First-principles data

monoclinic KAg₃Te₂ (space group C2/m); hybrid DFT (HSE06); calculated band gap 0.89 eV
rhombohedral LuGaAl₂O₆ (space group R3m); hybrid DFT (HSE06); calculated band gap 4.64 eV
rhombohedral La₆IrO₁₂ (space group R-3), under uniaxial strain of +0.8% in the [0001] direction; hybrid DFT (HSE06); calculated band gap 2.28 eV
cubic ordered Cd₀.₂₅Zn₀.₇₅S (space group P-43m); hybrid DFT (HSE06); calculated band gap 2.99 eV; vs lab value: Cd0.25Zn0.75S (alloy, P63mc): band gap = 3.2 eV (film, optical absorption)
HgZn3S4 (space group Amm2), Ima2 order; DFT (PBEsol); calculated band gap 1.02 eV
monoclinic CsAuBi₂ (space group P2/m); hybrid DFT (HSE06); calculated band gap 0.00 eV
rhombohedral Fe₃Ni (space group R-3m); PBEsol+SOC; calculated band gap 0.00 eV
beta-NaFeO2-type zinc germanium dinitride; DFT (r2SCAN); calculated band gap 2.23 eV; vs lab value: band gap = 3.4 eV (photoluminescence)
trigonal Mg₉W₄Mo₄(OH)₂N₁₆ (space group P-3m1); hybrid DFT (HSE06); calculated band gap 0.88 eV
Rb3KFe2O8 (space group P-3m1); hybrid DFT (HSE06); calculated band gap 3.59 eV
rhombohedral Sr₂BiSbO₆ (space group R-3), under 2 GPa; GW (G0W0 from HSE06); calculated band gap 3.99 eV
Sr2V0.75Mn0.25O4 (space group I4/mmm), random alloy; hybrid DFT (HSE06); calculated band gap 1.98 eV
monoclinic SnReS₄ (space group Cm); hybrid DFT (HSE06); calculated band gap 0.00 eV
triclinic La₂NiIrO₆ (space group P-1); hybrid DFT (HSE06); calculated band gap 1.51 eV
tetragonal Y₂VO₄(PO₄) (space group I-4m2); DFT (r2SCAN); calculated band gap 3.43 eV
monoclinic GaP₂O₆F (space group C2/c); hybrid DFT (HSE06); calculated band gap 6.90 eV
trigonal NbWTiC₃ (space group P3m1), lattice parameters set to NbWSiC₃ values; hybrid DFT (HSE06); calculated band gap 0.00 eV
triclinic BiCu₂VO₆ (space group P-1); hybrid DFT (HSE06); calculated band gap 3.38 eV
tetragonal ZnIn₂SiP₄ (space group I-42m); B3LYP+SOC; calculated band gap 2.23 eV
monoclinic silicon(IV) oxide (space group P2₁/c), (001) biaxial strain, ε = -2%; DFT (PBEsol); calculated band gap 5.74 eV; vs lab value: unstrained SiO2 (phase not stated): band gap = 9.0 eV (indirect)
AuSeO3 (space group P-1); r²SCAN+rVV10; calculated band gap 1.39 eV
LaYIr4 (space group F-43m); PBEsol+SOC; calculated band gap 0.00 eV
half-Heusler HfPtPb; DFT (r2SCAN); calculated band gap 0.87 eV
hexagonal LaCeCu₂Ge₂ (space group P-6m2), lattice parameters set to LaCeCu₂Si₂ values; hybrid DFT (HSE06); calculated band gap 0.00 eV